Computed values

Al3In2P2Sb3 (Cm) by PET-OMat-S (machine-learned potential) → volume per atom 28.4 Å3/atom
Lu<sub>4</sub>SiGe<sub>3</sub>O<sub>14</sub> (R-3m) by DFT-r2SCAN → volume per atom 10.5 Å3/atom
MnFe<sub>3</sub>PtPd (Pmm2) by DFT-r2SCAN (remark: doubtful) → volume per atom 13.7 Å3/atom
L12 Ni<sub>3</sub>Pd by DFT-HSE06 → volume per atom 12.8 Å3/atom
NaLiMg<sub>2</sub>Zn<sub>2</sub>Al<sub>2</sub>Te<sub>8</sub> (P-4) by DFT-r2SCAN → volume per atom 31.6 Å3/atom
Er<sub>2</sub>Mg<sub>11</sub>Si (P4/nmm) by DFT-r2SCAN → volume per atom 22.9 Å3/atom
Sr2Cu2Tc2O7 (P1) by r2SCAN+U → volume per atom 12.2 Å3/atom
K<sub>4</sub>W<sub>2</sub>O<sub>6</sub>S<sub>2</sub>·3H<sub>2</sub>O (C2/c) by DFT-r2SCAN → volume per atom 16.4 Å3/atom
LaSb<sub>3</sub>S<sub>6</sub> (P2<sub>1</sub>/m) by r2SCAN+rVV10 → volume per atom 25.6 Å3/atom
Sc<sub>12</sub>C<sub>5</sub>S<sub>7</sub> (C2/m) by DFT-r2SCAN → volume per atom 15.6 Å3/atom
KErIn2Br6 (R3) by r2SCAN+rVV10 → volume per atom 35.3 Å3/atom
Co<sub>3</sub>CuAl<sub>4</sub> (P4/mmm), under uniaxial strain of +1.2% in the [100] direction by MACE-MPA-0 (machine-learned potential) → volume per atom 12.0 Å3/atom
chalcopyrite AgGaSe2 (I-42d) by DFT-HSE06 → volume per atom 25.1 Å3/atom; vs measured: volume 24.26 Å³/atom (diffraction)
YAlO<sub>3</sub> (Pnma), +2% isotropic strain within the (100) plane by PET-OMat-S (machine-learned potential) → volume per atom 10.7 Å3/atom; vs measured: unstrained YAlO3 (P63/mmc): volume 12.34 Å³/atom (diffraction)
Mg<sub>2</sub>GaAlAs<sub>2</sub>Te<sub>2</sub> (Pm) by r2SCAN+rVV10 → volume per atom 27.3 Å3/atom
BaS<sub>2</sub> (Immm) by MACE-MPA-0 (machine-learned potential) → volume per atom 31.9 Å3/atom; vs measured: BaS2 (C2/c): volume 29.04 Å³/atom (diffraction)
Be2HgZnSeTe3 (Pmm2) by PET-OMat-S (machine-learned potential) → volume per atom 26.1 Å3/atom
FrRaBi (Pnma) by r2SCAN+rVV10 → volume per atom 52.8 Å3/atom
SrCuBSe3 (P63/m) by DFT-HSE06 → volume per atom 26.9 Å3/atom
TaZr<sub>2</sub>Se<sub>4</sub>Te<sub>2</sub> (P3m1) by rev-vdW-DF2 → volume per atom 26.5 Å3/atom
TaPd6Zn (P4/mmm), at 3 GPa by r2SCAN+SOC → volume per atom 14.7 Å3/atom
ReMn3Co8Ge4 (Pm-3m) by DFT-r2SCAN → volume per atom 11.8 Å3/atom
Ba7H12Cl2 (P-6) by DFT-r2SCAN → volume per atom 19.8 Å3/atom
MoRuAl (P-6m2) by DFT-HSE06 → volume per atom 14.3 Å3/atom